First-principles data

Task: estimate the DFT-r2SCAN result for Eu3UO6 (space group R-3).
Answer: magnetic moment 2.00 μ_B/atom

Q: What does r2SCAN+U give for Ni2P2O7 (space group C2/m)?
A: The magnetic moment is 0.00 μ_B/atom.

Q: What does DFT-r2SCAN give for LiYI4 (lithium yttrium iodide) (space group P2/m)?
A: The magnetic moment is 0.00 μ_B/atom.

Task: estimate the r2SCAN+rVV10 result for Cs2BaPaSe4 (cesium barium protactinium selenide) (space group P2/m).
Answer: magnetic moment 0.00 μ_B/atom

Q: What does AM05 give for intermetallic Sc4ZrTaCo6 (space group I4/mmm)?
A: The magnetic moment is 0.20 μ_B/atom.

Task: estimate the r2SCAN+U result for Ni6TiO8 (nickel titanium oxide) (space group Fm-3m).
Answer: magnetic moment 0.00 μ_B/atom

Task: estimate the BEEF-vdW result for SrCoPdO6 (strontium cobalt palladium oxide) (space group P-31c).
Answer: magnetic moment 0.33 μ_B/atom

Task: estimate the r2SCAN+U result for Sr3Fe2PdO9 (strontium iron palladium oxide) (space group P-3m1).
Answer: magnetic moment 0.56 μ_B/atom

Q: What does OFR2 give for D022 VPt3 (space group I4/mmm)?
A: The magnetic moment is 0.22 μ_B/atom.
Measurements on VPt3 (I4/mmm) find a saturation moment per atom of 0.025 μB (4.2 K, high-field magnetization to 150 kOe).

Task: estimate the r2SCAN+U result for Cu3Al4O8 (space group P-1).
Answer: magnetic moment 0.00 μ_B/atom

Task: estimate the DFT-r2SCAN result for intermetallic Y2TiPt4Ga3 (space group P-4m2).
Answer: magnetic moment 0.04 μ_B/atom

Task: estimate the HSE06+D3 result for Cu2BeSiTe4 (space group Pmn2_1).
Answer: magnetic moment 0.00 μ_B/atom